Calculations on orthorhombic potassium metatitanate (Cmc21, No. 36) with r2SCAN yield a mass density of 2.53 g/cm³ and a cohesive energy of the solid of 5.11 eV per atom. Experimentally, K2TiO3 (orthorhombic, Cmcm) has a density of 3.1 g/cm³ (298 K).

With PBEsol, we obtain for cubic TaWMoRh (F-43m, No. 216) a mass density of 15.07 g/cm³, an average nearest-neighbour interatomic distance of 2.722 Å, a lattice parameter a of 6.286 Å and an average distance from the Rh site to its 8 nearest neighbors of 2.722 Å.

With PBE+D3(BJ), we obtain for a sheet of GeCrTe3 (R-3) (1 layer) a cleavage energy of 0.44 J/m².

With PBEsol, we obtain for CaF2-type cobalt disilicide (at 10 GPa) a volume per atom of 11.9 Å^3/atom. As measured, CoSi2 (Fm-3m) at ambient pressure has a volume of 12.87 Å³/atom (diffraction).

With LDA, we obtain for trigonal Mg2Pd3Ga2Sn2 (P3m1, No. 156) a formation energy of -0.51 eV per atom.

Calculations on titanium nitride (+1.8% shear strain between [110] and [001]) with PET-OMAD-S (machine-learned potential) yield a lowest zone-centre optic mode frequency (negative when imaginary) of 532.6 cm⁻¹.

With r2SCAN+rVV10, we obtain for SrSc2Te4 (P2/m) an electron density-of-states effective mass of 0.75 m_e, a m*_e along the lightest axis of 0.30 m_e, a largest principal value of the conduction-band effective mass tensor of 4.14 m_e, an energy of the next band above the CBM at the same k-point, relative to the CBM of 0.83 eV, a density of states effective mass of holes m_dh of 0.43 m_e and a m_h* along the lightest direction of 0.17 m_e.

Calculations on palladium (-3% biaxial strain in the (001) plane, other dimensions held) with PBEsol yield an intrinsic resistivity at 300 K of 6.4 uOhm cm. As measured, unstrained Pd (Fm-3m) has a resistivity of 10.7 μΩ cm (99.9% purity).

With r2SCAN, we obtain for CsAu (Fm-3m) a mass density of 5.69 g/cm³, an energy above the convex hull of competing phases of 64 meV per atom and a cohesive energy of the solid of 2.35 eV per atom. Experimentally, CsAu (CsCl type, Pm-3m) has a density of 7.065 g/cm³.

Calculations on orthorhombic Zr2CoNiIn (Cmmm, No. 65) with PBEsol yield a formation energy of -0.49 eV per atom.

Calculations on orthorhombic NbWAl6 (Cmmm, No. 65) with PBEsol yield a near-Fermi-level density of states (DOS, window half-width ≈ 0.2 eV) of 0.368 states/eV per atom, an isotropic shear modulus μ (Hill approximation) of 97.16 GPa, a polycrystalline Young's modulus (Hill) of 237.8 GPa, a Poisson's ratio (Hill) of 0.224, a v_L (polycrystal) of 6.758 km/s and a speed of sound (shear waves, polycrystal) of 4.030 km/s.

Calculations on SrIr2GeAs (P4/nmm) with r2SCAN yield a magnetization M of 0.00 μB per atom.

Calculations on rhombohedral magnesium cyanamide (R3m, No. 160) with HSE06 yield a theoretical min. direct gap of 5.20 eV.

Calculations on monoclinic P2O2F4 (P21/m, No. 11) with r2SCAN+D4 yield a mass density of 2.33 g/cm³ and an energy above the convex hull of competing phases of 48 meV per atom.

With r2SCAN+rVV10, we obtain for Ga4P4Se3S13 (P1) an electron density-of-states effective mass of 0.94 m_e, a m*_e along the lightest axis of 0.58 m_e, a largest principal value of the conduction-band effective mass tensor of 1.44 m_e, an energy of the next band above the CBM at the same k-point, relative to the CBM of 0.52 eV, a density of states effective mass of holes m_dh of 0.90 m_e and a m_h* along the lightest direction of 0.63 m_e.

Calculations on rhombohedral Cs3K4I (R-3m, No. 166) with r2SCAN yield a magnetization M of 0.00 μB per atom.

Calculations on cubic Li2MgGa (F-43m, No. 216) with r2SCAN yield a magnetization M of 0.00 μB per atom.

With HSE06, we obtain for hexagonal SrScSiH (P-6m2, No. 187) a magnetization M of 0.00 μB per atom.

Calculations on rhombohedral ScGaN2 (R-3m, No. 166) (+1% biaxial strain in the (0001) plane) with PBEsol yield a volume per atom of 10.4 Å^3/atom.

With SevenNet-l3i5 (machine-learned potential), we obtain for monoclinic SnGe3S2Te2 (Pm, No. 6) a Debye temperature from elastic wave velocities of 149.0 K.

Calculations on tetragonal SnGeTe2 (P4/mmm, No. 123) with PBEsol yield a bulk modulus of 51 GPa.

Calculations on orthorhombic Hg4O (Pmma, No. 51) with r2SCAN+rVV10 yield a magnetization M of 0.00 μB per atom.

Calculations on orthorhombic KLiHfSe3 (Cmcm, No. 63) with r2SCAN yield a magnetization M of 0.00 μB per atom.

Calculations on orthorhombic thallium chloride (Cmcm, No. 63) with optB86b-vdW yield a volume per atom of 30.0 Å^3/atom. Experiment gives TlCl (Pm-3m) a volume of 29.68 Å³/atom (diffraction).